First-principles data

crystal & space group & system & measured & theory & result \\
\hline
WMoRuPt & Pmmm, no. 47 & - & - & PBEsol & lowest optical phonon at the zone centre (negative if imaginary) 116.5 cm⁻¹; mean linear thermal expansion coefficient at 300 K 6.574 10⁻⁶/K; mean Grüneisen parameter at 300 K 2.339; heat capacity at constant pressure at 300 K 97.68 J/(mol K); entropy at 298.15 K 134.32 J/(mol K) \\
tetragonal LaSeF & - & - & - & PBEsol & lowest optical phonon at the zone centre (negative if imaginary) 80.92 cm⁻¹; mean linear thermal expansion coefficient at 300 K 13.93 10⁻⁶/K; thermal expansion coefficient across the c axis at 300 K 14.47 10⁻⁶/K; thermal expansion coefficient along the c axis at 300 K 12.83 10⁻⁶/K; mean Grüneisen parameter at 300 K 1.931; heat capacity at constant pressure at 300 K 72.30 J/(mol K) \\
TiPd2In & Fm-3m & - & - & PET-OMAD-S (machine-learned potential) & lowest optical phonon at the zone centre (negative if imaginary) 91.64 cm⁻¹; mean linear thermal expansion coefficient at 300 K 15.16 10⁻⁶/K; mean Grüneisen parameter at 300 K 2.773; heat capacity at constant pressure at 300 K 99.80 J/(mol K); entropy at 298.15 K 164.64 J/(mol K) \\
Zr$_{2}$N & P4$_{2}$/mnm, no. 136 & - & - & PBEsol & lowest optical phonon at the zone centre (negative if imaginary) 52.15 cm⁻¹; mean linear thermal expansion coefficient at 300 K 5.376 10⁻⁶/K; mean Grüneisen parameter at 300 K 1.357; heat capacity at constant pressure at 300 K 63.96 J/(mol K); entropy at 298.15 K 69.36 J/(mol K) \\
BaScCuTe$_{3}$ & Cmcm, no. 63 & - & - & r2SCAN & lowest optical phonon at the zone centre (negative if imaginary) 43.91 cm⁻¹; mean linear thermal expansion coefficient at 300 K 16.21 10⁻⁶/K; mean Grüneisen parameter at 300 K 1.511; heat capacity at constant pressure at 300 K 148.92 J/(mol K); entropy at 298.15 K 265.14 J/(mol K) \\
Bi$_{2}$O$_{2}$Se & I4/mmm, no. 139 & at 10 GPa & Bi2O2Se (I4/mmm) at ambient pressure: linear thermal expansion coefficient = 28.2 10⁻⁶/K (along c, 298 to 398 K, X-ray diffraction) & PET-OMAD-S (machine-learned potential) & lowest optical phonon at the zone centre (negative if imaginary) 79.06 cm⁻¹; mean linear thermal expansion coefficient at 300 K 11.71 10⁻⁶/K; thermal expansion coefficient across the c axis at 300 K 4.894 10⁻⁶/K; thermal expansion coefficient along the c axis at 300 K 25.34 10⁻⁶/K; mean Grüneisen parameter at 300 K 2.085; heat capacity at constant pressure at 300 K 112.35 J/(mol K) \\
PdCuAl$_{2}$ & Fm$\bar{3}$m, no. 225 & - & - & r2SCAN & lowest optical phonon at the zone centre (negative if imaginary) 125.1 cm⁻¹; mean linear thermal expansion coefficient at 300 K 13.58 10⁻⁶/K; mean Grüneisen parameter at 300 K 2.255; heat capacity at constant pressure at 300 K 94.64 J/(mol K); entropy at 298.15 K 124.48 J/(mol K) \\
MgYPdAu & F-43m & - & - & r2SCAN & lowest optical phonon at the zone centre (negative if imaginary) 64.06 cm⁻¹; mean linear thermal expansion coefficient at 300 K 17.14 10⁻⁶/K; mean Grüneisen parameter at 300 K 2.358; heat capacity at constant pressure at 300 K 101.36 J/(mol K); entropy at 298.15 K 177.32 J/(mol K) \\